When Ca2(O2)Br3 (C2/m) is calculated with r2SCAN+rVV10, the average second-order on-site IFC of Ca atoms is 90 N/m, the average second-order on-site IFC of O atoms is 261 N/m and the average second-order on-site IFC of Br atoms is 53 N/m.
When BPH4 (Pmn2_1) is calculated with r2SCAN+rVV10, the crystallographic density Dx is 1.23 g/cm3, the energy relative to competing phases is 16 meV/atom and the atomization energy per atom is 3.36 eV atom⁻¹.
When Au3Sn2In (P-6m2) is calculated with MS-PBEl (remark: doubtful: it relaxed to a cell whose proportions differ from the given one's by over 8%), the calculated band gap is 0.00 eV.
We ran rVV10 on a sheet of Mg2SeI2 (P-3m1) (3L) and found that its VBM depth below vacuum is 6.23 eV.
We ran GGA-PBEsol on SrAg4Sb2 (R-3m) and found that its volume is 22.4 Å3/atom. As measured, SrAg4Sb2 (R-3m) has a volume of 23.19 Å³/atom (295 K, diffraction).
When Pd2LiO4 (Imma) is calculated with r2SCAN meta-GGA, the net spin moment is 0.00 μB per atom.
We ran GGA-PBEsol on SnPd2Ag (P4mm) and found that its lowest ω_opt(Γ) (< 0 if imaginary) is 82.78 cm⁻¹.
We ran r2SCAN+rVV10 on amorphous Ge41S59 (remark: a learned potential made the glass) and found that its phonon heat capacity Cv(100 K) in the harmonic approximation is 0.275 J/(g K), its phonon heat capacity Cv(150 K) in the harmonic approximation is 0.360 J/(g K), its phonon heat capacity Cv(200 K) in the harmonic approximation is 0.410 J/(g K), its phonon heat capacity Cv(250 K) in the harmonic approximation is 0.441 J/(g K), its phonon heat capacity Cv(300 K) in the harmonic approximation is 0.460 J/(g K) and its phonon heat capacity Cv(400 K) in the harmonic approximation is 0.481 J/(g K).
When HAsTeO5 (P2_1/c) is calculated with HSE06 hybrid DFT, the calculated smallest direct band-gap energy Eg,dir is 4.97 eV, the calculated Eg^SOC is 4.87 eV and the calculated spin-orbit-corrected direct band-gap energy is 4.90 eV.
When U2ZrS5 (Pnma) is calculated with r2SCAN meta-GGA, the zirconium electric field gradient (Vzz) is -5.02 ×10²¹ V/m², the Zr-site field-gradient asymmetry parameter is 0.70, the Zr quadrupolar coupling constant CQ (absolute value) is 21.4 MHz and the maximum zirconium nuclear quadrupole resonance (NQR) frequency is 5.94 MHz.
When Co5MgY2B2 (P4/mbm) is calculated with r2SCAN meta-GGA, the boron electric field gradient (Vzz) is 0.25 ×10²¹ V/m², the B-site field-gradient asymmetry parameter is 0.05, the B quadrupolar coupling constant CQ (absolute value) is 0.245 MHz and the maximum boron nuclear quadrupole resonance (NQR) frequency is 0.122 MHz.
We ran r2SCAN meta-GGA on Ga9Zr2Sc (P4/mmm) and found that its density of states at the Fermi energy is 0.29 per eV per atom.
We ran r2SCAN meta-GGA on RbNiC2N2Br (I4/mmm) and found that its max. atomic-sphere spin moment ms is 1.58 μB.
When Fe5SiAs (P4/mmm) is calculated with PBEsol+DMFT, the maximum long-time d-shell magnetic moment in the paramagnetic phase is 1.989 μB and the largest instantaneous d-shell moment m_inst is 2.381 μB.
When a P vacancy defect (VP) in CdSiAsP (Cc) is calculated with r2SCAN with HSE06 band edges (remark: further charges may be stable), the transition level (+3/+1) above Ev is 0.12 eV, the transition level (+3/+1) below Ec is 1.69 eV, the donor level (+1/0) above Ev is 0.54 eV, the donor level (+1/0) below Ec is 1.28 eV, the acceptor level (0/-1) above Ev is 0.64 eV and the acceptor level (0/-1) below Ec is 1.18 eV.
We ran r2SCAN+DMFT at 600 K with a fixed double counting, paramagnetic on Fe2Ti5GeC5 (P4/mmm) (double counting: fixed, bands: r2scan, kelvin: 600) and found that its calculated paramagnetic-phase band gap from dynamical mean-field theory is 0.0 eV, its largest screened local moment along one axis from paramagnetic DMFT is 0.84 μB and its largest equal-time local moment ⟨m_z²⟩^(1/2) from dynamical mean-field theory (DMFT) is 1.90 μB.